Simulation summary

r2SCAN predicts that BaSiO3 in C2/c, #15 has a cell volume per atom of 17.1 A^3/atom. r2SCAN gives Pu3CSb in Pm-3m, #221 a cell volume per atom of 23.9 A^3/atom. HSE06 predicts that Al5As2P3 in R3m (-1.5% biaxial strain in the (0001) plane) has a cell volume per atom of 21.0 A^3/atom. r²SCANh predicts that RaNiCl6 in R-3m, #166 has a cell volume per atom of 25.1 A^3/atom. r²SCAN+D3(BJ) gives In4Al2P3Sb3 in P3m1, #156 (-1.6% uniaxial strain along [11-20]) a cell volume per atom of 27.8 A^3/atom. r2SCAN gives Sr2Pt3AgGe4 in P-4m2, #115 a cell volume per atom of 20.1 A^3/atom. HSE06 gives AgZn2InSe4 in I-42m, #121 a cell volume per atom of 25.6 A^3/atom. r²SCAN, at 300 K with vibrations predicts that Re2P in Pnma, #62 has a cell volume per atom of 13.7 A^3/atom. As measured, it has a volume of 13.62 Å³/atom (diffraction). r2SCAN gives CaNb2O6 in Pbam, #55 a cell volume per atom of 13.1 A^3/atom. Experiment gives CaNb2O6 (Pbcn) a volume of 12.41 Å³/atom (diffraction). r2SCAN gives Sc5Cd4 in P63/mcm a cell volume per atom of 22.5 A^3/atom. MACE-MPA-0 (machine-learned potential) predicts that PbSi7 in Cmm2 has a cell volume per atom of 24.1 A^3/atom. r2SCAN predicts that ScMoO4F in C2/m, #12 has a cell volume per atom of 16.6 A^3/atom. HSE06 gives TaIr3 in I4/mmm, #139 a cell volume per atom of 14.7 A^3/atom. When TaIr3 (Pm-3m) is measured, the volume is 14.67 Å³/atom (diffraction). r2SCAN gives LaPtCu4 in F-43m, #216 a cell volume per atom of 15.3 A^3/atom. PBEsol predicts that TlSe-type InGaSe2 (+0.8% uniaxial strain along [110]) has a cell volume per atom of 24.6 A^3/atom. r²SCAN+rVV10 predicts that Cs2SnAs2Se9 in P2_1, #4 has a cell volume per atom of 31.0 A^3/atom. In experiments on it, the volume is 31.02 Å³/atom (296 K, diffraction).